Crystal & Space group & Case & Theory & Remark & Result & expt. \\
\hline
orthorhombic RuCo2NiPtAl5 & Amm2 & - & SOGGA & doubtful: it includes the strain energy of another functional's geometry & ΔE_f -0.69 eV atom⁻¹ & - \\
tetragonal Li2AgAuI4 (lithium silver gold iodide) & I-42m & - & r²SCAN+rVV10 & - & ΔE(VB1–VB2) 0.00 eV & - \\
FeCo3Ga4 & P4/mmm & - & HSE12 & doubtful & C11 193.7 GPa; C12 82.99 GPa; C13 85.14 GPa; C33 47.80 GPa; C44 65.03 GPa & - \\
orthorhombic CdGeAsP & I212121 & - & GW (G0W0 from r²SCAN) & - & theoretical energy band gap 1.03 eV & - \\
hexagonal Zn-Al compound Zn7Al & P-6m2 & - & DFT-r2SCAN & - & CIE L* 92; color coordinate a* -1; yellowness (b*) -2; CIELAB chroma C* 2 & - \\
cubic SrTiO3 & - & - & DFT-r2SCAN & has imaginary modes; without LO-TO splitting & top zone-centre optical mode 536 cm^-1 & highest zone-centre phonon = 546 cm⁻¹ (cubic perovskite, earlier experimental reports) \\
tetragonal BaO2 & I4/mmm & under +3.6% shear between [001] and [110] & DFT-r2SCAN & - & theoretical minimum direct energy gap 2.691 eV & - \\
YGe3 & Cmcm & - & DFT-r2SCAN & - & G 58 GPa; E 140 GPa & - \\
monoclinic YVW2O8 (yttrium vanadium tungsten oxide) & P2/c & - & r²SCAN+U & - & 46 component of the elastic stiffness tensor in Voigt notation 13.8 GPa & - \\
film of F-43m BN(100) on I4/mmm Ba4As2O(001) & - & - & r²SCAN+rVV10 with HSE06 band edges & - & hole barrier from BN into Ba4As2O -1.48 eV; electron barrier from Ba4As2O into BN 3.18 eV & - \\
Eu3Sb4S9 & Pnma & - & revPBE+D3 & - & ΔE_f -1.11 eV atom⁻¹ & - \\
monoclinic BaZn2(AsO4)2 & P21/c & Zn-on-Ba antisite & r²SCAN with HSE06 band edges & - & full width at half maximum of the emission band at 300 K for electron capture at charge +1 0.70 eV & - \\
cubic Cu8SeO3 & F-43m & - & DFT-PBEsol & doubtful: the cell and its end members may not have kept one structure & mixing enthalpy with respect to Pn-3m Cu2O and Pn-3m Cu2Se 100.4 meV atom⁻¹ & - \\
MoCr4In & F-43m & on the lattice of MoCr4Al & DFT-PBEsol & - & B_0 293 GPa & - \\
tetragonal BaErMn2O5 (barium erbium manganese oxide) & P4/nmm & - & r²SCAN+U & - & number of 5p electrons per barium atom in filled states 5.9; mean energy of the filled barium 5p states measured from the Fermi level -12.88 eV; number of 5d electrons per erbium atom in filled states 1.2; mean energy of the filled erbium 5d states measured from the Fermi level -4.93 eV; number of 3d electrons per manganese atom in filled states 5.1; mean energy of the filled manganese 3d states measured from the Fermi level -4.03 eV & - \\
Ba3Rh7B2 & R-3m & - & DFT-r2SCAN & - & CIE L* 77; color coordinate a* 2; yellowness (b*) 6; CIELAB chroma C* 7 & - \\